Simulation summary

trigonal NbTiC [P3m1] (superlattice with 1/1 periodicity) was studied in GGA-PBEsol, where its calculated band gap equals 0.00 eV.

pyrite-type tin dioxide [Pa-3] (uniaxial strain ε = -0.5% along [111]) was studied in GGA-PBEsol, where its volume per atom equals 11.1 Å³/atom. Experiment gives unstrained SnO2 (P42/mnm) a volume of 11.92 Å³/atom (diffraction).

Within r²SCAN, trigonal ordered Mg0.125Cd0.875O [P3m1] is found to have a flatness of the equilibrium crystal shape of 1 and a Wulff-shape surface energy Σγ_hkl A_hkl/ΣA_hkl of 1.03 J m-2.

Within r²SCAN, Gd3N2S [P-3m1] is found to have a Gd–N nearest-neighbor distance of 2.44 Å and a Gd–S nearest-neighbor distance of 2.81 Å.

monoclinic Sc6As3SeS2 [C2/m] was studied in r²SCAN (remark: metallic, and in good metals electrons carry most of the heat), where its bulk/shear modulus ratio equals 1.48, its longitudinal speed of sound equals 6.27 km/s, its vt equals 3.74 km/s, its average acoustic velocity equals 4.14 km/s, its Debye temperature equals 457 K and its glass limit of κ_lat equals 1.1 W m⁻¹ K⁻¹.

Within r2SCAN+rVV10, the (11-1) facet of monoclinic Al5Ag3S9 [C2] is found to have a surface formation energy of 0.70 J m-2.

monoclinic CsTi3O19P5 [Cm] was studied in r²SCAN, where its ω_max equals 1267 cm-1 and its highest LO phonon frequency at Γ equals 1266 cm-1.

Within r²SCAN, tetragonal Zr5BN4 [I4/m] is found to have a formation energy per atom of -1.72 eV per atom.

tetragonal AlSr3 [P4/mmm] was studied in r²SCAN, where its crystal binding energy relative to isolated atoms equals 2.30 eV per atom and its volumetric mass density equals 2.79 g/cm3.

Within HSE, BaAu2SiSe4 [I222] is found to have a valence-band Nv*K* at the HSE06 level of 1.3, a smallest eigenvalue of the HSE06 hole effective mass tensor of 0.25 m_0, a largest eigenvalue of the HSE06 hole effective mass tensor of 1.31 m_0, a minimum same-k energy spacing between the topmost valence band and the next near the valence band maximum in HSE06 of 1.18 eV, an assured hole Fermi surface complexity factor (HSE06) of 1.3 and an assured hole density-of-states effective mass (HSE06) of 0.50 m_0.

Within r²SCAN, orthorhombic Sr3Ba11 [Immm] is found to have a normalized volume derivative of the magnetic moment, (V/M)(dM/dV) of -0.09 and a bulk modulus B of 8.5 GPa.

cubic Ga16Ru7Zr6 [Fm-3m] was studied in r²SCAN, where its electric field gradient Vzz at Zr equals 8.35 ×10²¹ V/m², its zirconium electric field gradient (EFG) asymmetry parameter equals 0.00, its absolute value of the nuclear quadrupole coupling constant of zirconium equals 35.5 MHz and its highest Zr NQR frequency equals 10.7 MHz.

Within r²SCAN, tetragonal Cu3Ni12Fe [P4/mmm] is found to have a magnetic moment per atom of 0.65 μB per atom.

Within HSE06 + spin-orbit coupling, free holes in orthorhombic TaCuO3 [Pnma] (remark: The holes are so heavy that they may hop rather than move in bands, which the calculation assumes) is found to have a maximum S²σ/τ at 300 K of 13 ×10¹⁰ W/(m K² s), a maximum S²σ/τ at 600 K of 16 ×10¹⁰ W/(m K² s) and a maximum S²σ/τ at 900 K of 15 ×10¹⁰ W/(m K² s).

Within r²SCAN, monoclinic UScSr2S6 [P2_1/c] is found to have a CBM effective mass of 3.70 m_0.

Within r²SCAN, HfIrAl2 [Cmcm] is found to have a resistivity–mean free path product along the worst axis of 30.2 ×10⁻¹⁶ Ω m².